BAlAsSb (space group P3m1) by LDA (remark: doubtful: it includes the strain energy of another functional's geometry) => formation energy from the elements 0.36 eV atom⁻¹
NbRu2Al (space group P4/mmm) by SevenNet-0 (machine-learned potential) => elastic tensor component C44 49.86 GPa, Hill-averaged Poisson ratio 0.397, polycrystalline longitudinal sound velocity 5.741 km/s, transverse wave speed c_T in a polycrystalline solid 2.372 km/s, Debye temperature derived from elastic moduli 325.9 K
trifluorochlorosilane (SiClF3) (space group Cmc21) by r2SCAN+D4 => formation energy from the elements -2.91 eV atom⁻¹
Na7LiO4 (space group R3m) by r²SCAN => magnetization M 0.00 μ_B/atom
Bi2Te3 (space group R3m) by HSE06 with spin-orbit coupling => CBM spin splitting (HSE06) 396 meV, HSE06 band gap including spin-orbit coupling 0.33 eV, HSE06 spin-splitting energy ΔE at the VBM 177 meV, HSE06 conduction-band-edge Rashba constant 0.03 eV Å, offset of the smallest direct gap above the band gap from the HSE06 hybrid functional with spin-orbit interaction 0.00 eV, valence-band-edge valley splitting calculated with HSE06 0.000 meV; vs experiment: Bi2Te3 (R-3m): band gap = 0.14 eV (298 K, indirect)
Ba2BiSb2 (space group Immm) by r2SCAN+rVV10, for the best-conducting or the mean polarisation (remark: above a zero of ε1 at 1.07 eV that is too damped to count) => first plasmon energy E_p (best-conducting or mean polarisation) 10.49 eV
SrCa2C3S (space group P21) by r²SCAN => cell volume per atom 18.2 Å3/atom
LiCdGa (space group Pnma), wavelength: 350, thickness: 10 by PBEsol, for the best-conducting or the mean polarisation => first plasmon energy E_p (best-conducting or mean polarisation) 10.14 eV
NiO(OH) (space group Cm) by r2SCAN+U => largest atomic magnetic moment 1.01 μB, μ_0M_s 0.35 T, magnetic energy difference ΔE = E_other − E_FM (lowest-energy other order) 3 meV per magnetic atom
barium bromoiodide (BaIBr) (space group P-62m) by r2SCAN+rVV10 => formation energy from the elements -2.36 eV atom⁻¹
PuAsSe (space group P4/nmm) by HSE => theoretical band gap E_g 0.39 eV
CuHfTaS5 (space group Cmc21) by r2SCAN+rVV10 => formation energy from the elements -1.20 eV atom⁻¹
Ni3InAs (space group P-6m2) by a learned potential, quasi-harmonic to first order, on a structure that the potential relaxed and DFT didn't => average linear thermal expansion coefficient at 300 K (machine-learning potential) 15.4 ppm/K, thermodynamic Grüneisen parameter at 300 K computed with a machine-learned interatomic potential 2.34, α_V K_T (300 K, ML potential) 6.48 MPa/K, a-axis CTE at 300 K (MLIP) 12.5 ppm/K, MLIP-predicted axial thermal expansion coefficient α_b at 300 K 12.5 ppm/K, coefficient of linear thermal expansion parallel to c at 300 K (machine learning force field) 21.4 ppm/K
CsIO3 (space group R3m) by HSE => theoretical band gap E_g 4.11 eV; vs experiment: band gap = 4.2 eV (powder)
potassium tetrabromogallate (KGaBr4) (space group I41/a) by r2SCAN+rVV10 => cell volume per atom 32.6 Å3/atom
Ba3Rh7B6 (space group F222), (111) surface by r²SCAN => surface energy γ 1.08 J/m²